{"compound": "PbV₂O₆", "space_group": "#162", "method": "MACE-MPA-0 (machine-learned potential)", "volume [Å³/atom]": 13.3}
{"compound": "Fe₂Nb₂O₇", "space_group": "#12", "method": "MVS", "total magnetic moment per atom [μ_B/atom]": 0.73}
{"compound": "stannite-type Cu₂ZnSnS₄", "system": "Zn_Sn center, at the chemical potential limit most favorable to the defect", "method": "r²SCAN with HSE06 band edges", "remark": "further charges may be stable", "defect formation energy of the -2 charge state for EF at the valence band edge [eV]": 2.62}
{"compound": "Mg₄InSn", "space_group": "#123", "method": "vdW-DF2", "volume [Å³/atom]": 28.2}
{"compound": "m-ZrO₂", "system": "La_Zr-Hf_Zr complex", "method": "PBE0", "remark": "the host may rearrange around Hf_Zr–La_Zr(+1); the host may rearrange around La_Zr(+1)", "E_bind for (Hf_Zr-La_Zr) (q = +1) formed from Hf_Zr (q = 0) + La_Zr (q = +1) (isolated defects minus complex) [eV]": 0.02}
{"compound": "Pd₅SnSi", "space_group": "#123", "method": "r2SCAN", "ρ (I ∥ a) at room temperature [μΩ cm]": 14, "resistivity ρc at room temperature [μΩ cm]": 11}
{"compound": "La₂IrGa₃", "space_group": "#8", "method": "r2SCAN", "elastic shear modulus [GPa]": 26.8, "E [GPa]": 72.0, "Poisson's ratio": 0.34, "crystal density [g/cm³]": 8.35, "modulus of hydrostatic compression [GPa]": 73.1, "universal anisotropic index": 1.3}
{"compound": "Zr2TiTe4", "space_group": "C2/m", "method": "r²SCAN+rVV10", "avg. Bader charge (Zr) [e]": 1.54, "avg. Bader charge (Ti) [e]": 1.29, "avg. Bader charge (Te) [e]": -1.09}
{"compound": "Cu2GaBS4", "space_group": "I-4", "method": "r2SCAN", "dω/dP of the highest-frequency phonon [cm-1/GPa]": 8.1, "−d ln ω_max/d ln V": 1.37, "lowest mode gamma of vibrations at 50 cm-1 or higher": 0.5, "volumetric elastic modulus [GPa]": 101}
{"compound": "La₄CuAl₃", "space_group": "#123", "method": "r2SCAN", "absorptive part of the interband relative permittivity at 0.5 eV": 35, "absorptive part of the interband relative permittivity at 0.75 eV": 36, "absorptive part of the interband relative permittivity at 1 eV": 39, "absorptive part of the interband relative permittivity at 1.25 eV": 32, "absorptive part of the interband relative permittivity at 1.5 eV": 30, "absorptive part of the interband relative permittivity at 2 eV": 26}
{"compound": "C₁₁H₁₇NO₃", "space_group": "#1", "system": "at 2 gigapascals", "method": "PBEsol+D3(BJ)", "computed minimum vertical band gap [eV]": 4.193}
{"compound": "RuI₃", "space_group": "#193", "method": "PBEsol+SOC", "electronic density of states near the Fermi level (within about 0.2 eV) [states/eV per atom]": 1.009}
{"compound": "B2 RhAl", "space_group": "Pm-3m", "method": "r2SCAN", "ħω_max [meV]": 50}
{"compound": "RuBiAs", "space_group": "P21/c", "method": "r2SCAN", "C44 [GPa]": 40.5, "C55 [GPa]": 40.9, "C66 [GPa]": 54.2, "C15 [GPa]": 11.0, "C25 [GPa]": -28.4, "C35 [GPa]": 1.1}
{"compound": "Rb2ZnSnTe4", "space_group": "I-42m", "system": "-1% uniaxial strain along [001]", "method": "HSE06", "mean transverse strain ε_trans [%]": 0.166}
{"compound": "NbIr", "space_group": "P4/mmm", "method": "r2SCAN", "volume [Å³/atom]": 15.8, "experiment": "volume = 15.68 Å³/atom (diffraction)"}